[r2SCAN+rVV10] monoclinic I4InNaO12 [P21/c]: bulk over shear modulus = 1.74, longitudinal sound speed = 3.75 km/s, transverse sound speed = 2.14 km/s, mean sound speed = 2.38 km/s, Debye temperature = 288 K, minimum lattice thermal conductivity = 0.74 W/(m K)
[hybrid DFT (HSE06)] cubic ScRuPtGa intermetallic [F-43m]: theoretical band gap with spin-orbit coupling = 0.00 eV
[DFT (r2SCAN)] rhombohedral Sc3Ni8In intermetallic [R3m]: width of hyperbolic range = 0.00 eV, mean interband ε2 from 800 to 2500 nm = 48
[DFT (r2SCAN)] tetragonal SmPd2Ge2 (samarium palladium germanide) [I4/mmm], (103) surface plane, terminated by Pd over Ge: tensile surface stress averaged over directions = 1.3 N/m
[DFT (r2SCAN)] tetragonal B2Co5SiZn2 [P4/mbm]: states at the Fermi level = 0.23 per eV per atom
[hybrid DFT (HSE06)] trigonal CaCl2H2O2Sr [P3m1]: theoretical least direct gap = 6.69 eV, theoretical band gap with spin-orbit coupling = 6.66 eV
[DFT (r2SCAN)] rhombohedral Mg2Sc2Pt3 intermetallic [R-3m], (0001)-plane biaxial strain: +1.5%: theoretical band gap = 0.0 eV
[r2SCAN0] triclinic Mg2Zn5CdSe8 (magnesium zinc cadmium selenide) [P1], near configuration (remark: doubtful: it includes the strain energy of another functional's geometry): interaction energy of the pair (negative for attraction) = -0.053 eV
[r2SCAN with spin–orbit coupling] tetragonal MgGaAlSe4 (magnesium gallium aluminum selenide) [I-4], negative charge carriers (e⁻): Seebeck coefficient at 900 K (doping 1e+18 per cm³) = -520 μV/K, Seebeck coefficient at 900 K (doping 1e+19 per cm³) = -329 μV/K, Seebeck coefficient at 900 K (doping 1e+20 per cm³) = -185 μV/K, Seebeck coefficient at 900 K (doping 1e+21 per cm³) = -100 μV/K
[DFT (r2SCAN)] orthorhombic Gd2Ni2Al intermetallic [Immm]: field gradient Vzz (Gd) = 8.62 ×10²¹ V/m², field gradient's asymmetry (Gd) = 0.40, quadrupole coupling size (Gd) = 265 MHz, highest NQR line (Gd) = 136 MHz, field gradient Vzz (Ni) = 4.59 ×10²¹ V/m², field gradient's asymmetry (Ni) = 0.19
[an estimate of Ce³⁺'s light (PBEsol ΔSCF and a learned potential's force constants)] K3YH6 [P21/c]: estimated Stokes shift of Ce³⁺ = 0.31 eV, estimated width of each of Ce³⁺'s two emission bands at 300 K = 339 meV
[r2SCAN+U] tetragonal MnTiO4 (manganese titanium oxide) [I-4m2]: mean Bader charge (Mn) = 2.06 e, mean Bader charge (Ti) = 2.41 e, mean Bader charge (O) = -1.12 e
[DFT (r2SCAN)] cubic Sc6Co7Al16 intermetallic [Fm-3m]: reflectance (450 nm) = 49 %, reflectance (550 nm) = 46 %, reflectance (633 nm) = 47 %, reflectance (650 nm) = 47 %
[DFT (r2SCAN)] rhombohedral Y3HfCo8 intermetallic [R3m]: magnetic moment = 0.7 μB per atom
[hybrid DFT (HSE06)] trigonal MgZnS2 (magnesium zinc sulfide) [P3m1]: theoretical smallest direct gap = 3.551 eV
[DFT (r2SCAN)] YMg3Ga2 [Immm]: bulk modulus = 54 GPa
[rev-vdW-DF2] trigonal O2Si [P-3m1] (remark: without LO-TO splitting): highest zone-center phonon = 822 cm⁻¹; vs experiment: O2Si (rutile (stishovite), P42/mnm): highest zone-centre phonon 967 cm⁻¹ (Raman scattering)
[r2SCAN+U] K2NiMo2O8 [Cmce]: distance to the next valence band of its spin = 0.00 eV
[DFT (r2SCAN)] tetragonal Pt6SnSb (platinum tin antimonide) [P4mm]: magnetic moment = 0.0 μB per atom
[r2SCAN+rVV10 shifted to the HSE06 gap] trigonal KNaPaCl6 (potassium sodium protactinium chloride) [P-31c]: refractive index at 589 nm (across c) = 1.63, refractive index at 589 nm (along c) = 1.62
[DFT (r2SCAN)] monoclinic BaAu4Sn intermetallic [C2/m]: mean Bader charge (Ba) = 1.39 e, mean Bader charge (Au) = -0.48 e, mean Bader charge (Sn) = 0.53 e
[r2SCAN with HSE06 band edges] orthorhombic Ca2Al2Hf2O9 (calcium aluminum hafnium oxide) [Pbcn], V_O defect, 8d site (0.01, 0.23, 0.93) (remark: further charges may be stable): zero phonon line (hole capture at charge 0) = 3.78 eV, relaxation energy (hole capture at charge 0) = 1.23 eV, mean phonon energy (hole capture at charge 0) = 64 meV, lower bound on the Huang Rhys factor (hole capture at charge 0) = 19.4, classical barrier to nonradiative capture (hole capture at charge 0) = 1.32 eV, emission peak if radiative (hole capture at charge 0) = 2.55 eV
[dielectric-dependent PBE0] interface between amorphous Si0.9La0.1O1.42N0.35 and GaAs (remark: a learned potential made the glass; this method failed its lab check): theoretical insulator gap = 6.970 eV
[DFT (r2SCAN)] orthorhombic CaF4H2 [Fddd]: hole mass (along b) = 4.2 m_e, hole mass (along a) = 7.0 m_e, hole mass (along c) = 12 m_e